Computed values

With r²SCAN, we obtain for Ba5Ge3F (space group I4/mcm) a D(EF) of 0.64 per eV per atom.
With optPBE-vdW, we obtain for Y4GeBiSe2 (space group Imma) (ε_biax = -3% in the (001) plane) a density of states within about 0.4 eV of the Fermi energy of 0.285 states/eV per atom.
Calculations on a Gd-on-Hf substitution (Gd_{Hf}) in Hf3TiO8 (space group I-42m) (site 2a: 0 0 0) with r2SCAN with HSE06 band edges yield an unpaired electron count excluding 4f shells at charge +1 of 0.00, an unpaired electron count excluding 4f shells at charge 0 of 1 and an unpaired electron count excluding 4f shells at charge -1 of 0.00.
With HSE, we obtain for BaPr2NiO5 (space group Immm) (remark: 4f moments left out) a magnitude of the largest Ni magnetic moment within atomic spheres of 1.64 Bohr magnetons.
With r²SCAN, we obtain for Ca2PtN2 (space group I4/mmm) (600 K) a cubic anharmonicity of the forces at classical thermal amplitudes as a percentage of the harmonic term of 29, a Γ_4ph as a percentage of Γ_total for heat-carrying phonons of 10 and a 100 × κC/(κP + κC) of 3.
With HSE, we obtain for Na5MoO4N (space group Cmcm) a computed Eg (direct) of 4.16 eV and a bandgap calculated with spin–orbit coupling (SOC) of 4.10 eV.
Calculations on ScSb3Te6 (space group R-3m) with r2SCAN+rVV10 yield an rms vibrational amplitude of scandium along a single axis at T = 0 K of 0.051 Å, an rms vibrational amplitude of antimony along a single axis at T = 0 K of 0.044 Å and an rms vibrational amplitude of tellurium along a single axis at T = 0 K of 0.041 Å.
Calculations on MgFe3(PO4)3 (space group P1) with r2SCAN+U yield a main component Vzz of the EFG tensor at Mg of -2.09 ×10²¹ V/m², a Mg quadrupolar asymmetry parameter ηQ of 0.71, an absolute value of the nuclear quadrupole coupling constant of magnesium of 10.0 MHz and a highest nuclear quadrupole resonance frequency of magnesium of 2.78 MHz.
Calculations on a quadruple perovskite PbHg3Ti4O12(211) slab (space group Im-3) with r²SCAN yield a surface formation energy of 0.89 J/m^2.
Calculations on n-type carriers in K2GeAs2 (space group Ibam) with r2SCAN + spin-orbit coupling (remark: The undoped crystal's own electrons and holes change the coefficient by 10 μV/K or more up to 10¹⁸ per cm³ at 900 K, and the second set's often at heavier doping and lower temperature too. Those values hang on the gap, and on giving electrons and holes the same relaxation time. r2SCAN usually makes a gap too narrow. HSE06 gives these bands a gap of 1.58 eV) yield a peak relaxation-time-normalized power factor at 300 K of 12 ×10¹⁰ W/(m K² s), a peak relaxation-time-normalized power factor at 600 K of 31 ×10¹⁰ W/(m K² s) and a peak relaxation-time-normalized power factor at 900 K of 46 ×10¹⁰ W/(m K² s).
With HSE, we obtain for FeAl (space group Imma) (at a pressure of 6 GPa) a computed E_gap of 0.00 eV. When FeAl (Pm-3m) at ambient pressure is measured, the band gap is 0 eV (metallic, no gap).
Calculations on Nb3SI3Br3Cl (space group P3m1) with HSE yield a computed Eg (1L) of 1.62 eV.
With r2SCAN+U, we obtain for LaNiO3 (space group I4/mcm) a n(O 2p) per atom summed over filled states of 4.9 and an occupied O 2p band centre relative to EF of -2.91 eV.
With r²SCAN, we obtain for AgAlSe2 (space group P3m1) (uniaxial strain ε = -0.75% along [1-100]) a wavenumber of the lowest-lying optical phonon at the Brillouin zone centre (negative if imaginary) of 40.92 1/cm.
With GGA-PBEsol, we obtain for Ti4NbC4 (space group I4/m) a volume of 11.2 Å^3/atom.
With r²SCAN, we obtain for Ca2MgPd2Ga5 (space group P4/mbm) an interband imaginary permittivity ε″ at 0.5 eV of 81, an interband imaginary permittivity ε″ at 0.75 eV of 64, an interband imaginary permittivity ε″ at 1 eV of 45, an interband imaginary permittivity ε″ at 1.25 eV of 35, an interband imaginary permittivity ε″ at 1.5 eV of 29 and an interband imaginary permittivity ε″ at 2 eV of 20.
With r²SCAN, we obtain for CaIr2Ge2 (space group I4/mmm) a mass density of 10.56 g/cm^3, a cohesive energy (E_coh) of 5.55 eV atom⁻¹ and a density of states at the Fermi energy of 0.248 per eV per atom.
With r2SCAN+rVV10, we obtain for the ZrRh3(110)/Pb2ZrTiO6(110) [perovskite (100)] interface (remark: this method failed a lab check: work of separation) a work of separation W_sep of 2.23 J/m^2.
With r2SCAN+rVV10, we obtain for CsYGeCl6 (space group P312) an E_form of -2.04 eV atom⁻¹.
With r²SCAN, we obtain for Tb3In5S12 (space group P2_1/m) a mean Tb Bader volume of 15.9 Å³, a mean In Bader volume of 16.1 Å³ and a mean S Bader volume of 27.0 Å³.
With r²SCAN, we obtain for Ag2HgSiSe2S2 (space group C2) (remark: signs depend on the cell's orientation) a 43 component of the linear electro-optic tensor r of 11.8 pm/V, a 32 component of the linear electro-optic tensor r of 11.7 pm/V, a 22 component of the linear electro-optic tensor r of 6.98 pm/V, a 52 component of the linear electro-optic tensor r of 4.33 pm/V, a 41 component of the linear electro-optic tensor r of 3.30 pm/V and a 63 component of the linear electro-optic tensor r of 3.30 pm/V.
With HSE06+D3, we obtain for C8H8O2Se2 (space group P-1) (constrained to the C8H8O2S2 lattice) an electron effective mass of 2.08 m₀.
Calculations on Bi3IrO7 (space group P-1) with r²SCAN yield an E_form of -1.17 eV atom⁻¹.
Calculations on CsAgIn2Cl8 (space group R-3) with r2SCAN+rVV10 yield an electron effective mass of 0.51 m₀.